First-principles data

compound  symmetry  system  method  result  experimental value
IrSi5As3  P1  -  LDA  volume 18.2 Å³ per atom  -
CuAu-I Ga0.5Al0.5As  -  +2.4% biaxial (110) strain at constant perpendicular cell length  RPBE  computed band gap 0.45 eV  -
Mg2NiIrO6  R3  -  r2SCAN  magnetic moment 0.10 μB per atom  -
GaB2F7  Cm  -  r2SCAN+rVV10  magnetic moment 0.00 μB per atom  -
Li3AlS3  C2  -  r2SCAN  density 1.89 g/cm³; energy above competing phases 38 meV/atom; cohesive energy 3.91 eV/atom  -
Cu2Mn2SiTe5  C2  -  r2SCAN  formation energy -0.28 eV per atom  -
L12 NbIr3  -  -  PBEsol  elastic constant C44 270.0 GPa; Poisson's ratio (Hill average) 0.238; longitudinal speed of sound in a polycrystal 5.825 km/s; transverse speed of sound in a polycrystal 3.417 km/s; elastic Debye temperature 461.1 K  -
LiSr2ReO6  R-3  -  r2SCAN with independent particles and HSE06's gap, at long wavelengths  long-wave birefringence by independent particles 0.005; long-wave refractive index by independent particles 2.22  -
PdGeS  P213  -  derived from perturbation theory for the dielectric response (r2SCAN)  largest principal refractive index 5.01; mean Born charge of Pd -2.00 e  -
BaOs2P2  I4/mmm  -  PBEsol  phonon-limited resistivity at 300 K along the best direction 24.83 μΩ cm; ratio of the highest to the lowest resistivity by direction 1.81; phonon-limited resistivity at 77 K by Ziman's formula 5.06 μΩ cm; rise of the phonon-limited resistivity with temperature at 300 K 0.37 % per K; Drude lifetime of the electrons at 300 K 15.2 fs; plasma energy in PBEsol 3.32 eV  -
CuCl  Pa-3  -  r2SCAN+rVV10  volume 16.9 Å³ per atom  CuCl (P63mc): volume 21.25 Å³/atom (diffraction)
CrS2  -  sheet  LDA  electron affinity 5.15 eV  -
double perovskite Sr2GdRuO6  -  -  r2SCAN  largest altermagnetic splitting 0.13 eV; mean altermagnetic splitting 0.018 eV; lead of the best altermagnetic order over the best other 1.5 meV per magnetic atom  -
CsRbPt  Pnma  -  r2SCAN  density 6.03 g/cm³; cohesive energy 2.45 eV/atom  -
BiCoO(AsO4)  P-1  -  r2SCAN+U  formation energy -1.48 eV per atom  -
Ti3As2S6  R-3m  -  r2SCAN  density 3.44 g/cm³; energy above competing phases 4 meV/atom; cohesive energy 4.63 eV/atom; states at Fermi level 0.08 per eV per atom  -